RbAgGa2Cl8 (P-3) was studied in r2SCAN+rVV10, where its field gradient Vzz (Ga) equals -0.033 ×10²¹ V/m², its field gradient's asymmetry (Ga) equals 0.00, its quadrupole coupling size (Ga) equals 0.138 MHz and its highest NQR line (Ga) equals 0.069 MHz. Within r2SCAN+rVV10, a random substitutional alloy of HfSe0.222S1.778 (P-3m1) is found to have a formation energy of -1.78 eV per atom. Within optB88-vdW, Pt is found to have a lattice constant a of 3.978 Å. Experimentally, it has a = 3.9 Å (fcc, foil, EXAFS). Pt5CuZn4 (P4/mmm) was studied in r2SCAN, where its states at the Fermi level equals 0.26 per eV per atom. antiferroelectric KCN was studied in LDA, where its formation energy equals -0.26 eV per atom. Experimentally, KCN (Fm-3m) has a formation enthalpy of -113 kJ/mol (298 K). Within PBEsol, Hf2AlN MAX phase (P63/mmc) is found to have a formation energy of -1.16 eV per atom. I4/mmm VNi3(101) on F-43m InAs(110) was studied in r2SCAN+rVV10 (remark: this method failed a lab check: work of separation), where its work of separation equals 3.28 J/m². Within evGW0, Bi2TeSe2 (Pnma) is found to have a calculated band gap of 1.34 eV. When Bi2TeSe2 (alloy, R-3m) is measured, the band gap is 0.25 eV (ARPES at 10-80 K). Within r2SCAN+rVV10 with HSE06 band edges, a film of YScO3(001) (Pnma) on MgAl2O4(110) (Fd-3m) is found to have a valence offset (film less substrate) of 0.527 eV and a conduction offset (film less substrate) of -0.440 eV. ZnMoN2 (P63mc) was studied in r2SCAN with spin–orbit coupling (remark: The undoped crystal's own electrons and holes change the coefficient by 10 μV/K or more up to 10¹⁹ per cm³ at 300 K, up to 10²⁰ at 600 K and up to 10²⁰ at 900 K, and the second set's often at heavier doping and lower temperature too. Those values, of which some even have their sign reversed, hang on the gap, and on giving electrons and holes the same relaxation time. r2SCAN usually makes a gap too narrow. HSE06 gives these bands a gap of 0.53 eV), where its undoped conductivity over relaxation time (a, 300 K) equals 0.51 ×10¹⁸ per Ω m s, its undoped conductivity over relaxation time (a, 600 K) equals 2.5 ×10¹⁸ per Ω m s, its undoped conductivity over relaxation time (a, 900 K) equals 5.4 ×10¹⁸ per Ω m s, its undoped conductivity over relaxation time (c, 300 K) equals 0.86 ×10¹⁸ per Ω m s, its undoped conductivity over relaxation time (c, 600 K) equals 4.1 ×10¹⁸ per Ω m s and its undoped conductivity over relaxation time (c, 900 K) equals 9.1 ×10¹⁸ per Ω m s. Within r2SCAN, the (010) surface of LaPO4 (P21/c) (ending in O over O and LaPO) is found to have a calculated gap at face of 5.02 eV. Tin replacing bismuth (SnBi) in CsBiF6 (R-3) was studied in r2SCAN with HSE06 band edges (remark: further charges may be stable), where its zero phonon line (electron capture at charge 0) equals 1.79 eV, its relaxation energy (electron capture at charge 0) equals 1.45 eV, its mean phonon energy (electron capture at charge 0) equals 40 meV, its lower bound on the Huang Rhys factor (electron capture at charge 0) equals 36.4 and its classical barrier to nonradiative capture (electron capture at charge 0) equals 0.02 eV.